First-principles data

Lu$_{15}$ScO$_{24}$ (C2, no. 5), temperature: 300 K by DFT-r2SCAN → ω at 50% κ$_{ph}$ accumulation 49 cm⁻¹, ω at 90% κ$_{ph}$ accumulation 95 cm⁻¹
SeI2 (Fd-3m) by r2SCAN+rVV10 → computed direct gap E$_{g}$,dir with spin-orbit coupling included 1.04 eV
monoclinic BaBiO$_{3}$ (C2/m, no. 12) by DFT-HSE06 → computed minimum direct energy gap 1.77 eV
delta1-MoN by DFT-r2SCAN → formation energy -0.4 eV atom⁻¹; vs expt.: MoN (phase not stated): formation enthalpy = -70 kJ/mol
La2TiIr3Ge4 (P-4m2) by DFT-r2SCAN → mean Bader atomic volume of lanthanum 20.7 Å^3, mean Bader atomic volume of titanium 11.7 Å^3, mean Bader atomic volume of iridium 23.6 Å^3, mean Bader atomic volume of germanium 17.0 Å^3
CsAlTe2 (C2/c) by DFT-PBEsol → computed lowest direct bandgap 2.264 eV
Ni$_{2}$P/4H-SiC (000$\bar{1}$) by r2SCAN with HSE06 band edges (remark: this method failed its lab check) → electron Schottky barrier 1.74 eV, hole Schottky barrier 1.40 eV
HfSSe/WSTe bilayer by HSE06 with r2SCAN's spin-orbit shift (remark: unreliable, as it has next to no gap) → computed band gap E$_{g}$ of WSTe 1.649 eV, computed band gap E$_{g}$ of HfSSe 1.411 eV
La$_{8}$Cu$_{2}$In (C2/m, no. 12) by DFT-r2SCAN → DOS at E$_{F}$ 0.80 per eV per atom
PrNi$_{4}$B (P6/mmm, no. 191) by DFT-r2SCAN → shear modulus G 75 GPa, Young's modulus E 196 GPa
K$_{2}$HgGeSe$_{4}$ (I$\bar{4}$2m, no. 121) by HSEsol, of the electrons alone, at long wavelengths → Δn 0.434, index of refraction 2.344
Ni$_{3}$Zn$_{3}$Si (R$\bar{3}$m, no. 166) by DFT-HSE06 → wavenumber of the lowest-lying optical phonon at the Brillouin zone centre (negative if imaginary) 60.49 cm⁻¹
delta′-Ti$_{2}$N, temperature: 600 K by DFT-r2SCAN → median phonon mean free path for heat conduction 53 nm, median group speed of heat-conducting phonon modes 4.2 km s⁻¹, median lifetime of heat-carrying phonons 11 ps
Nb$_{3}$W$_{2}$Mo$_{4}$ (P$\bar{3}$m1, no. 164) by DFT-r2SCAN → mean Bader atomic volume of niobium 14.6 Å^3, mean Bader atomic volume of tungsten 18.3 Å^3, mean Bader atomic volume of molybdenum 16.7 Å^3
rock-salt TbN by DFT-r2SCAN → frequency of the most intense IR-active phonon 130 cm⁻¹, maximum IR mode intensity 5040 km/mol, total IR intensity 5040 km/mol, highest longitudinal-optic (LO) polar mode frequency 505 cm⁻¹
CoCu$_{8}$ (I4/mmm, no. 139), in the CoNi$_{8}$ lattice by DFT-PBEsol → wavenumber of the lowest-lying optical phonon at the Brillouin zone centre (negative if imaginary) 178.4 cm⁻¹
NbO$_{2}$ (P2$_{1}$/c, no. 14) by DFT-r2SCAN → bulk modulus 229 GPa; vs expt.: NbO2 (tetragonal, I41/a): bulk modulus = 234.19 GPa (296 K, isothermal, Hill average from single-crystal constants, ultrasonic pulse)
Al$_{2}$Ge$_{2}$O$_{7}$ (C2/m, no. 12) by r2SCAN shifted to the HSE06 gap → refractive index n (λ → ∞) 1.74, ε$_{∞}$ 3.01, 589 nm refractive index 1.75, birefringence in the long-wavelength limit 0.033, birefringence Δn at 589 nm 0.035, Abbe's number 63
Au$_{2}$Pd$_{3}$Sn$_{2}$ (C2/m, no. 12), Ga substituting for Au (Ga$_\text{Au}$), 1/8 substitution by DFT-r2SCAN → unit cell dimension a 8.991 angstrom, unit-cell edge length b 4.143 angstrom, c lattice constant 6.761 angstrom, avg. dopant–NN distance (12 neighbors) 2.953 angstrom, relative change in mean atomic volume 0.678 %
ordered Mg$_{0.5}$Zn$_{0.5}$I (P6$_{3}$/mmc, no. 194) by vdW-DF3-opt2 → formation energy -0.8 eV atom⁻¹
KInSe$_{2}$ (C2/c, no. 15), r2SCAN+rVV10 optimized structure by HISS → computed minimum direct energy gap 2.93 eV; vs expt.: KInSe2 (C2/c): optical gap = 2.71 eV (at an unstated temperature, from a Tauc plot of absorption, on a film)
Sn8Si4TeSe5S10 (P1) by r2SCAN+rVV10 → formation energy -0.5 eV atom⁻¹
PdPt$_{2}$Ag (R$\bar{3}$m, no. 166) by DFT-r2SCAN → bare Drude plasma energy 6.42 eV, lowest bare plasma energy over all polarisations 4.03 eV, Q$_{LSP}$ (−ε′/ε″) at 633 nm 0.76, percentage of solar radiation absorbed by an opaque slab 26 %, daylight transmission at 10 nm thickness 24 %, width of the hyperbolic frequency range 0.00 eV
FeCoAs$_{4}$ (P2/m, no. 10) by DFT-r2SCAN → average Fe Bader charge 0.32 e, average Co Bader charge 0.21 e, average As Bader charge -0.13 e
C$_{5}$H$_{7}$ClN$_{2}$O$_{3}$S (P2$_{1}$/c, no. 14) by r2SCAN+rVV10 → mean Bader atomic volume of carbon 10.2 Å^3, mean Bader atomic volume of hydrogen 4.0 Å^3, mean Bader atomic volume of oxygen 17.6 Å^3, mean Bader atomic volume of nitrogen 15.9 Å^3, mean Bader atomic volume of sulfur 5.0 Å^3, mean Bader atomic volume of chlorine 29.6 Å^3
NaGa$_{2}$PaBr$_{8}$ (P2/m, no. 10) by r2SCAN+rVV10 → shortest Pa–Br bond length 2.68 angstrom, shortest Ga–Br bond length 2.74 angstrom, shortest Na–Br bond length 2.95 angstrom
tavorite LiCo(SO$_{4}$)F by r2SCAN+U → antiferromagnetic transition temperature 11 K, magnetic ordering temperature in the mean-field approximation 23 K, Weiss temperature -21 K, magnon bandwidth 4.6 meV, max. magnon speed 1.7 km s⁻¹, lowest magnon velocity 0.33 km s⁻¹
K$_{3}$V(O$_{2}$)$_{4}$ (I$\bar{4}$2m, no. 121) by DFT-r2SCAN → elastic stiffness C11 90.0 GPa, elastic stiffness C12 27.0 GPa, elastic stiffness C13 18.8 GPa, elastic stiffness C33 59.4 GPa, elastic stiffness C44 15.0 GPa, elastic stiffness C66 16.3 GPa
PbVO$_{2}$(PO$_{4}$) (P2$_{1}$/c, no. 14) by DFT-r2SCAN → formation energy -2.3 eV atom⁻¹
C$_{18}$H$_{14}$N$_{4}$ (P$\bar{1}$, no. 2) by r2SCAN+rVV10 → formation energy 0.1 eV atom⁻¹
LiY(BH$_{4}$)$_{4}$ (P$\bar{4}$2m, no. 111) by DFT-HSE06 → computed band-gap energy 7.0 eV
YCrF$_{5}$ (P2$_{1}$/c, no. 14) by r2SCAN+U → effective mass of electrons 4.30 mₑ